Computed values

HSE06 run on SiO2 in C2/m finished: calculated band-gap energy = 7.5 eV [experimental value: SiO2 (phase not stated): band gap 9.0 eV (300 K)]
LDA run on PbO in No. 87, under +3.6% shear between [100] and [001] finished: calculated band-gap energy = 1.1 eV [experimental value: unstrained PbO (P4/nmm): band gap 1.94 eV (300 K, optical absorption)]
r2SCAN+rVV10 run on Th2InSb in No. 166 finished: calculated band-gap energy = 0.0 eV
DD-r2SCANH run on KNaCu2Se2 in No. 164 finished: calculated band-gap energy = 1.4 eV
GW (G₀W₀@PBEsol) run on Cu2InAlO4 in No. 10, (100) biaxial strain, ε = +1% finished: calculated band-gap energy = 2.2 eV
r2SCAN run on MgSc6S8 in No. 225 finished: calculated band-gap energy = 0.0 eV
HSE06 run on Ga5N2PAs2 in R3m, on the lattice of Al5N2PAs2 finished: calculated band-gap energy = 0.0 eV
r2SCAN run on PdAu2F5 in No. 12 finished: calculated band-gap energy = 0.0 eV
rMS-RPBEl run on W2VSnSe8 in P3m1 finished: calculated band-gap energy = 0.0 eV
r2SCAN run on BaLuP2O8 in No. 164, (0001) biaxial strain, ε = +2% finished: calculated band-gap energy = 0.0 eV
LDA run on KNaSrSn in No. 216, cell parameters taken from KNaCaSn finished: calculated band-gap energy = 0.8 eV
HSE06 run on KZnP in P63/mmc finished: calculated band-gap energy = 1.8 eV
LDA run on ordered Ge0.1Si0.9 in No. 82 finished: calculated band-gap energy = 0.5 eV
r2SCAN+rVV10 run on Rb3Sc2PuSe6 in No. 12 finished: calculated band-gap energy = 0.9 eV
HSE06 run on LiMn2(P2O7)2 in No. 1 finished: calculated band-gap energy = 1.4 eV
HSE06 run on Sc6PSb5 in No. 12 finished: calculated band-gap energy = 0.0 eV
HSE06 run on CaMgAlPN4 in No. 82 finished: calculated band-gap energy = 5.2 eV
HISS run on NiCu in No. 221 finished: calculated band-gap energy = 0.0 eV
LAK run on PtCoO2 delafossite, 10 GPa finished: calculated band-gap energy = 0.0 eV [experimental value: PtCoO2 (delafossite 3R, R-3m) at ambient pressure: band gap 0 eV (metallic, no gap)]
vdW-DF3-opt2 run on Ba4N2Cl5 in No. 71 finished: calculated band-gap energy = 0.3 eV
DD-r2SCANH with spin-orbit coupling run on HfSe2 in No. 164 finished: calculated band-gap energy = 0.8 eV [experimental value: band gap 1.13 eV (1T octahedral layered)]
PBEsol run on Bi2MgO4 in No. 130 finished: calculated band-gap energy = 2.0 eV
GW (G₀W₀@r2SCAN) run on Ti4Ni3PtGe4 in No. 215 finished: calculated band-gap energy = 0.8 eV
GW (G₀W₀@r2SCAN) run on CoTa2O6 in P42/mnm finished: calculated band-gap energy = 3.1 eV [experimental value: band gap 3.22 eV (trirutile, powder, UV-Vis diffuse reflectance)]